Crystal & Space group & Case & Functional & Remark & Result & experimental value \\
\hline
AlZrSbO6 & P42nm & - & r2SCAN & - & heat of formation -2.73 eV atom⁻¹ & - \\
Sc$_3$Tl$_2$InTe$_6$ & C2/m, monoclinic & - & r2SCAN & - & lowest zone-center optical phonon frequency (negative if imaginary) 31.43 1/cm & - \\
TaRhIrPd & Pmmm, orthorhombic & - & r2SCAN & - & average Bader volume per Ta atom 12.1 Å^3; average Bader volume per Rh atom 15.1 Å^3; average Bader volume per Ir atom 17.4 Å^3; average Bader volume per Pd atom 14.7 Å^3 & - \\
MnGe & P213 & (110) surface, ending in Ge over MnGe & r2SCAN & - & vacuum work function 4.68 eV & - \\
Ge$_2$Se & Cmmm, orthorhombic & (0 0 1)-oriented surface & r2SCAN & - & surface energy σ 0.58 J m⁻² & - \\
Sc2CrVO6 & R3 & - & r²SCAN+U & - & energy above the convex hull 36 meV/atom; calculated density 4.48 g/cm^3 & - \\
Ba$_2$Pd & P4$_2$/mnm, tetragonal & (1 1 0)-oriented surface & r2SCAN & - & surface energy σ 0.44 J m⁻² & - \\
Sc$_4$C$_3$(100) [I$\bar{4}$3d]/CaWO$_4$(001) [I4$_1$/a] interface & - & - & r²SCAN+rVV10 with HSE06 band edges & - & valence-band edge of Sc$_4$C$_3$ above that of CaWO$_4$ 5.17 eV; conduction-band edge of Sc$_4$C$_3$ above that of CaWO$_4$ 0.561 eV & - \\
NiPuF$_6$ & R$\bar{3}$, rhombohedral & - & r²SCAN+U & - & modulus of the Ni atomic spin moment with SO coupling 1.75 μB; modulus of the Pu atomic spin moment with SO coupling 3.33 μB; net spin moment with SOC 1.84 μB per formula unit & - \\
HfHSeBr & R3m, rhombohedral & - & HSE06 & - & theoretical E$_g$ 2.69 eV & - \\
PtSi$_4$ & Ccce, orthorhombic & - & SevenNet-l3i5 (machine-learned potential) & - & K$_0$ 118 GPa & - \\
Sr2CuZn3Ge4 & P-4m2 & - & r2SCAN & - & CIE L* 72; a* coordinate in CIELAB color space 4; CIE b* -6; C* (CIELAB color) 7 & - \\
Sr$_3$AlP$_3$ & Cmce, orthorhombic & Al on the P site, site 8f at 0 0.21 0.4 & r²SCAN+rVV10 with HSE06 band edges & - & number of unpaired spins in charge state +4 0.00; number of unpaired spins in charge state +3 1; number of unpaired spins in charge state +2 0.00; number of unpaired spins in charge state -1 1 & - \\
Y$_2$Sc$_2$AlN$_5$ & Immm, orthorhombic & - & HSE06 & - & calculated density 4.973 g/cm^3; average nearest-neighbour interatomic distance 2.226 Å; lattice parameter a 3.233 Å; b 4.650 Å; c lattice constant 16.20 Å; Al-site bond length averaged over the 6 nearest neighbours 2.243 Å & - \\
NaLaTe$_2$O$_6$ & C2/c, monoclinic & - & r2SCAN & - & nearest-neighbour Te–O distance 1.88 Å; nearest-neighbour Na–O distance 2.26 Å; nearest-neighbour La–O distance 2.46 Å & - \\
Rb$_2$In$_2$(Te$_4$O$_{10}$)(TeO$_3$)$_2$ & P$\bar{1}$, triclinic & In on the Rb site & r²SCAN with HSE06 band edges & further charges may be stable & (2+/+) thermodynamic transition level above the valence band edge 1.63 eV; (2+/+) thermodynamic transition level below the conduction band edge 2.68 eV; (+/0) thermodynamic transition level above the valence band edge 1.74 eV; (+/0) thermodynamic transition level below the conduction band edge 2.57 eV & - \\
Y$_4$CoPt & C2/c, monoclinic & - & r2SCAN & - & calculated density 6.66 g/cm^3 & - \\
SmAgSi & P-62m & (11-21) surface, ending in 2 Si over 2 Sm and, on the other side, ending in AgSi over Sm & r2SCAN & - & mean E$_{surf}$ 1.21 J m⁻²; directionally averaged mean tensile surface stress f 1.0 N/m & - \\
Pd4Ir4Si3Ge & I4mm & - & PBEsol & - & N(E) within ~0.4 eV of E$_F$ 0.551 states/eV per atom & - \\
LiPtRhO4 & Imma & - & r2SCAN & - & energy offset between the first and second valence bands 0.00 eV & - \\
Ta$_2$AlSn$_3$ & Fmm2, orthorhombic & - & HSE06 & doubtful: the cell and its end members may not have kept one structure & TaSn$_2$–TaAl$_2$ mixing energy (I4/mcm endmembers as reference) 43.66 meV/atom & - \\
BaZnIn$_3$ & I4mm, tetragonal & (1 0 1)-oriented surface & r2SCAN & - & surface energy σ 0.73 J m⁻² & - \\
MnAlBO$_5$ & Pnma, orthorhombic & - & r²SCAN+U & - & cell volume per atom 9.3 Å3/atom & - \\
Zr$_3$Fe$_2$Ir & P4/mmm, tetragonal & - & SOGGA & doubtful: it includes the strain energy of another functional's geometry & heat of formation -0.39 eV atom⁻¹ & - \\
NiTcO$_2$ & C2/m, monoclinic & - & r²SCAN+U & - & 3d-projected local density of states at the Fermi level per eV per nickel atom 0.19; 4d-projected local density of states at the Fermi level per eV per technetium atom 0.46; 2p-projected local density of states at the Fermi level per eV per oxygen atom 0.047 & - \\
La4Ir2Pt & I-42d & - & r2SCAN & - & bulk resistivity times mean free path along the axis where the product is largest 119 ×10⁻¹⁶ Ω m² & - \\
YAuSi & P-6m2 & - & PBEsol & doubtful: it relaxed to a cell whose proportions differ from the given one's by over 8% & heat of formation -0.90 eV atom⁻¹ & - \\
α-CuMoO$_4$ & - & - & r2SCAN & - & cell volume per atom 14.4 Å3/atom & volume 12.68 Å³/atom (diffraction) \\
CaCdBi & I4/mmm & - & LDA (VWN) & - & N(E) within ~0.2 eV of E$_F$ 0.271 states/eV per atom & - \\
K$_2$AlF$_5$ & P4/mmm, tetragonal & - & r2SCAN & - & ε$_{inf}$ 1.81; ionic dielectric constant ε$_{ion}$ 3.39; refractive index 1.34; birefringence Δn 0.023; sub-bandgap reflectance 0.022; clamped-ion polarisability 6.51 Å³ per formula unit & - \\
Hf$_{27}$P$_{16}$ & Immm, orthorhombic & - & r2SCAN & - & theoretical E$_g$ 0.00 eV & - \\
Ba$_2$YInTe$_5$ & Cmc2$_1$, orthorhombic & (1 0 0)-oriented surface, top layer half a plane of Ba$_2$YInTe$_5$, then Ba$_2$YInTe$_5$, from the bulk band edges & r²SCAN+rVV10 & - & surface electron affinity χ 3.72 eV & - \\